Calculated properties

* MnRh2 (C2/m), on the lattice of MnPd2: SevenNet-0 (machine-learned potential) (remark: without LO-TO splitting) highest zone-center phonon 196 cm⁻¹
* tetragonal tantalum phosphide TaP (No. 109), biaxially strained by +0.8% in the (001) plane: vdW-DF2 (remark: without LO-TO splitting) highest zone-center phonon 379 cm⁻¹; vs lab value: unstrained TaP (non-centrosymmetric body-centred tetragonal (NbAs type), I41md): highest zone-centre phonon = 410.9 cm⁻¹ (single crystal, 300 K, polarized micro-Raman)